{"compound": "Ga₄NP₂As", "space_group": "R3m", "method": "r2SCAN+SOC", "volume [Å³ per atom]": 19}
{"compound": "Nb₂Co₃Sn₂", "space_group": "R3m", "method": "PET-OMat-S (machine-learned potential)", "volume [Å³ per atom]": 16}
{"compound": "TiMo3C3", "space_group": "Pm-3m", "method": "r2SCAN meta-GGA", "volume [Å³ per atom]": 11}
{"compound": "NaAlS₂", "space_group": "P4̄m2", "method": "GAM", "volume [Å³ per atom]": 23}
{"compound": "Ga₄Se₃S", "space_group": "P6₃mc", "system": "at p = 6 GPa", "method": "PET-OMAD-S+D3(BJ) (machine-learned potential)", "volume [Å³ per atom]": 20}
{"compound": "SrFeAlSe₄", "space_group": "P4/nbm", "system": "at p = 3 GPa", "method": "WC", "volume [Å³ per atom]": 24}
{"compound": "Co₄CuSe₈", "space_group": "F4̄3m", "method": "GAM", "volume [Å³ per atom]": 20}
{"compound": "InGeP", "space_group": "P6₃mc", "method": "PET-OMAD-S (machine-learned potential)", "volume [Å³ per atom]": 21}
{"compound": "MgZn₃STe₃", "space_group": "Pmm2", "method": "MS0", "volume [Å³ per atom]": 27}
{"compound": "C₁₄H₁₂N₂O₅", "space_group": "P1̄", "method": "r2SCAN+rVV10", "volume [Å³ per atom]": 9}
{"compound": "W₂MoS₅Se", "space_group": "Cm", "method": "rVV10", "volume [Å³ per atom]": 19}
{"compound": "FrZnVF6", "space_group": "Imma", "method": "r2SCAN+U", "volume [Å³ per atom]": 16}
{"compound": "LaAsO₄", "space_group": "P6₂22", "method": "r2SCAN0", "volume [Å³ per atom]": 17}
{"compound": "Mn₃Ge", "space_group": "I4/mmm", "system": "-1% (100) biaxial strain", "method": "r2SCAN meta-GGA", "remark": "not the ground state", "volume [Å³ per atom]": 13}
{"compound": "CsZnAsTe3", "space_group": "P21/m", "method": "r2SCAN+rVV10", "volume [Å³ per atom]": 35}
{"compound": "Ti3C2As", "space_group": "P63/mmc", "method": "HSE06 hybrid DFT", "volume [Å³ per atom]": 12}
{"compound": "Ca₄RhPt", "space_group": "C2/c", "method": "r2SCAN meta-GGA", "volume [Å³ per atom]": 27}
{"compound": "RbF₂", "space_group": "I4/mmm", "method": "MS-PBEl", "volume [Å³ per atom]": 21}
{"compound": "TaSi₁₅B₈P₈", "space_group": "C2", "method": "r2SCAN meta-GGA", "volume [Å³ per atom]": 15}
{"compound": "Ga₂Al₂PSb₃", "space_group": "P1", "system": "ordered P1 structure with 50% unlike-atom pairs", "method": "HSE06 hybrid DFT", "volume [Å³ per atom]": 27}
{"compound": "Cs2Hg2Br2I3Cl", "space_group": "Pm", "system": "-1.6% uniaxial strain along [001]", "method": "DFT (PBEsol)", "volume [Å³ per atom]": 43}
{"compound": "Ag₂PuI₆", "space_group": "R3", "method": "r2SCAN+rVV10", "volume [Å³ per atom]": 36}
{"compound": "MnCo3Ga2", "space_group": "P2/m", "method": "r2SCAN+rVV10", "volume [Å³ per atom]": 12}
{"compound": "Ag₂MgSnSe₄", "space_group": "I4̄", "method": "r2SCAN+rVV10", "volume [Å³ per atom]": 27}
{"compound": "Ca₂PtO₄", "space_group": "Imma", "method": "r2SCAN+rVV10", "volume [Å³ per atom]": 14}
{"compound": "Rh", "method": "r2SCAN+D4", "volume [Å³ per atom]": 14, "expt.": "volume = 13.75 Å³/atom (diffraction)"}
{"compound": "PtAlGe", "space_group": "F4̄3m", "method": "r2SCAN+SOC", "volume [Å³ per atom]": 17}
{"compound": "InNiO₃", "space_group": "Pnma", "method": "DFT (PBEsol)", "remark": "doubtful", "volume [Å³ per atom]": 10}
{"compound": "TlCuSbTe₃", "space_group": "P2₁/m", "method": "r2SCAN+rVV10", "volume [Å³ per atom]": 30}
{"compound": "NbO", "space_group": "R-3m", "method": "SOGGA", "volume [Å³ per atom]": 11, "expt.": "NbO (Pm-3m): volume = 12.44 Å³/atom (diffraction)"}
{"compound": "Pb₃S₂Br₂", "space_group": "C2/m", "method": "PET-OMAD-S (machine-learned potential)", "volume [Å³ per atom]": 32}
{"compound": "Cr₂MoVN₄", "space_group": "P6̄m2", "system": "-2.25% (0001) biaxial strain", "method": "HSE06 hybrid DFT", "volume [Å³ per atom]": 8}